First-principles data

r2SCAN gives GaCu8Ca3 in R3m a width of hyperbolic range of 0.00 eV and a mean interband ε2 from 800 to 2500 nm of 55.

r2SCAN predicts that RhNbTa2 in P42/mmc (remark: metallic, and in good metals electrons carry most of the heat) has a bulk over shear modulus of 2.09, a longitudinal sound speed of 5.26 km/s, a transverse sound speed of 2.84 km/s, a mean sound speed of 3.17 km/s, a Debye temperature of 367 K and a minimum lattice thermal conductivity of 0.92 W/(m K).

r2SCAN, intrinsic part, bands filled at 300 K gives pilsenite (Bi4Te3) a spin Hall conductivity in r2SCAN of 552 ħ/e S/cm and a spin Hall conductivity in r2SCAN with the spin along its own flow of 293 ħ/e S/cm.

r2SCAN+rVV10 predicts that NiRhZr6 in Pm-3 has a formation energy of -0.2 eV per atom.

r2SCAN predicts that TiHoSi in P4/nmm has a mean Bader charge (Ho) of 1.40 e, a mean Bader charge (Ti) of 0.85 e and a mean Bader charge (Si) of -2.25 e.

PET-MAD-S 1.6 (machine-learned potential) predicts that YNa2KBr6 in R3 has a shear modulus (Hill average) of 6.30 GPa, a Young's modulus (Hill average) of 16.73 GPa, an elastic constant C11 of 24.13 GPa, an elastic constant C12 of 13.71 GPa, an elastic constant C13 of 11.63 GPa and an elastic constant C33 of 24.11 GPa.

r2SCAN gives PtRhNiHf in Pmmm a mean interband ε2 from 800 to 2500 nm of 20.

r2SCAN gives Nb4CoC2S4 in P2/m a nearest neighbours (Nb–C) of 2.20 Å and a nearest neighbours (Co–S) of 2.37 Å.

r2SCAN+SOC predicts that conduction-band electrons in TaAgF6 in P-31c (remark: The electrons are so heavy that they may hop rather than move in bands, which the calculation assumes) has a Seebeck coefficient at 600 K (doping 1e+18 per cm³) of -801 μV/K, a Seebeck coefficient at 600 K (doping 1e+19 per cm³) of -602 μV/K, a Seebeck coefficient at 600 K (doping 1e+20 per cm³) of -404 μV/K and a Seebeck coefficient at 600 K (doping 1e+21 per cm³) of -206 μV/K.

SevenNet-0 (machine-learned potential) gives ZnSiO3 in R3c a formation energy of -2.0 eV per atom. When ZnSiO3 (phase not stated) is measured, the formation enthalpy is -1260 kJ/mol (298 K).

r2SCAN predicts that pyrochlore Ru2Yb2O7 has a theoretical band gap of 0.0 eV.

HSE06 gives HgS in C2/c a theoretical band gap of 2.6 eV. As measured, HgS (α (cinnabar, hexagonal), P3121) has a band gap of 2.0 eV.

HSE06 gives the neutral V_Ag defect in GaAgBr2I2 in P1 (supercell size: 30 atoms) a theoretical widest gap near the Fermi level of 3.475 eV, a net spin moment of the cell of 1 μB and a largest spin moment on one atom of 0.122 μB.

r2SCAN with HSE06 band edges predicts that N on O's site in rhombohedral BaBiO3 in R-3 (in the growth that favours it most) (remark: further charges may be stable) has a formation energy with Fermi level in mid gap of 3.81 eV.

LDA predicts that SnGe2(001) in I41/amd (9.0 Å thick hydrogen-passivated film) has a theoretical smallest direct gap of 0.587 eV.

r2SCAN+rVV10 gives Bi4GeSe7 in P-3m1 an electrons per atom (filled shells, Bi 6s) of 2.0, a band centre from the valence band top (filled shells, Bi 6s) of -10.53 eV, an electrons per atom (filled shells, Bi 6p) of 2.4, an electrons per atom (filled shells, Ge 4s) of 1.9, a band centre from the valence band top (filled shells, Ge 4s) of -6.77 eV and an electrons per atom (filled shells, Ge 4p) of 1.9.

r2SCAN+rVV10 predicts that NbTaK2Te4 in P-6m2 has a density of 6.44 g/cm³ and a cohesive energy of 4.08 eV/atom.

HSE06+D3 predicts that MgTe in R-3m ([11-20] axis strained uniaxially by -2%) has a theoretical smallest direct gap of 3.065 eV, an energy relative to the unstrained cell of 1.543 meV/atom and a uniaxial stress, positive in tension of -0.732 GPa. In the lab, unstrained MgTe (F-43m) shows a band gap of 3.6 eV.

r2SCAN gives Y2Rh3Ga in R-3m a volume of 18 Å³ per atom.

HSE06 predicts that WY6O12 in R-3 (uniaxial strain ∥ [0001]: +2.4%, transverse dimensions constant) has a lowest optical phonon at the zone centre (negative if imaginary) of 108.6 cm⁻¹.

r2SCAN gives Ag2MnCr2S6 in C2/m a theoretical least direct gap slope with log volume of -1.13 eV, a log moment slope with log volume of 0.24 and a hydrostatic bulk modulus of 29.6 GPa.

r2SCAN+rVV10 gives UCa2Na3Se6 in C2/m an electrons per atom (filled shells, U 6d) of 2.7, an electrons per atom (filled shells, U 5f) of 2.8, a band centre from the valence band top (filled shells, U 5f) of -0.56 eV, an electrons per atom (filled shells, Se 4p) of 4.9 and a band centre from the valence band top (filled shells, Se 4p) of -1.43 eV.

r2SCAN+U gives Mn3O13P3 in P21/m a mean Bader basin volume (Mn) of 7.5 Å³, a mean Bader basin volume (P) of 2.8 Å³ and a mean Bader basin volume (O) of 14.6 Å³.

r2SCAN+rVV10 gives the (210) surface of YAlSe2S in Pnma (remark: perhaps lowered by a distortion) a surface energy of 0.8 J/m².